{"formula": "CdCu2SiS2Se2", "sg": "Fmm2", "case": "under 1 GPa", "xc": "PBEsol+D3", "volume [Å³ per atom]": 19.9}
{"formula": "Ca(OH)Cl", "sg": "P63mc", "xc": "DFT (r2SCAN)", "remark": "signs depend on the cell's orientation", "ions' part of the Pockels coefficient (r33) [pm/V]": -2.55, "ions' part of the Pockels coefficient (r51) [pm/V]": -0.12, "ions' part of the Pockels coefficient (r13) [pm/V]": 0.22}
{"formula": "CrIn2S4", "sg": "Imma", "xc": "r²SCAN + SOC", "orbital moments (spins along c, Cr) [μB]": -0.026}
{"formula": "PtCdNa2O4", "sg": "P2/m", "xc": "DFT (r2SCAN)", "field gradient Vzz (Cd) [×10²¹ V/m²]": 15.2, "field gradient's asymmetry (Cd)": 0.22}
{"formula": "α-gallium sesquioxide", "xc": "HSE06+BSE", "refractive index at 589 nm with excitons": 2.088, "experiment": "Ga2O3 (R-3c): refractive index 2.01 (film, 269 nm, at 633 nm, spectroscopic ellipsometry)"}
{"formula": "CaAl2Si2O8 (CAS2)", "sg": "P21", "xc": "DFT (r2SCAN)", "elastic constant (C46) [GPa]": 3.8}
{"formula": "F-43m BeTe(110) on F-43m GaAs(110)", "xc": "r²SCAN+rVV10 with dielectric-dependent hybrid r²SCAN band edges", "remark": "this method missed its lab check", "conduction offset (film less substrate) [eV]": 0.98}
{"formula": "AmK3As2S8", "sg": "C2/c", "xc": "r²SCAN+rVV10", "site moments (Am) [μB]": 5.87}
{"formula": "F-43m CdSe(110) on P63/mmc MoSe2(0001), fit 2", "xc": "r²SCAN+rVV10 with HSE06 band edges", "valence offset (film less substrate) [eV]": -0.671, "conduction offset (film less substrate) [eV]": -0.682}
{"formula": "AgZn2GaO4", "sg": "I-42m", "case": "Ag on Zn's site", "xc": "r²SCAN with HSE06 band edges", "zero phonon line (hole capture at charge -1) [eV]": 1.27, "relaxation energy (hole capture at charge -1) [eV]": 0.33, "classical barrier to nonradiative capture (hole capture at charge -1) [eV]": 0.66, "emission peak if radiative (hole capture at charge -1) [eV]": 0.94}
{"formula": "monoclinic MnPS3(001)/cubic KCl(100) heterojunction", "xc": "r²SCAN+rVV10 with HSE06 band edges", "valence offset (film less substrate) [eV]": 0.431, "conduction offset (film less substrate) [eV]": -3.18}
{"formula": "CoPt2", "sg": "I41/amd", "case": "interstitial O", "xc": "DFT (r2SCAN)", "binding energy of one added O atom [eV]": 0.12, "volume that one added O atom takes up [Å³]": 11.3, "change of the cell's net moment with one O atom added [μB]": -0.22}
{"formula": "Zn3Ni2Zr2", "sg": "C2/m", "xc": "DFT (r2SCAN)", "elastic constant (C44) [GPa]": 92.9, "elastic constant (C55) [GPa]": 63.9, "elastic constant (C66) [GPa]": 47.6, "elastic constant (C15) [GPa]": -6.5, "elastic constant (C25) [GPa]": -5.2, "elastic constant (C35) [GPa]": 17.7}
{"formula": "SnMgSr2O5", "sg": "Cmc21", "xc": "DFT (r2SCAN)", "energy above hull [meV/atom]": 108, "cohesive energy [eV/atom]": 5.14, "density [g/cm³]": 5.33, "formation energy with spin-orbit coupling [eV/atom]": -2.605}
{"formula": "ZnO (zinc monoxide)", "sg": "Pbca", "case": "(100) facet, t_film = 8.2 Å", "xc": "vdW-DF2", "surface electron affinity [eV]": 4.72, "experiment": "ZnO (P63mc): surface electron affinity 4.17 eV"}
{"formula": "Cd4PbTe2Se3", "sg": "Cm", "xc": "DFT (r2SCAN)", "energy of formation [eV per atom]": -0.61}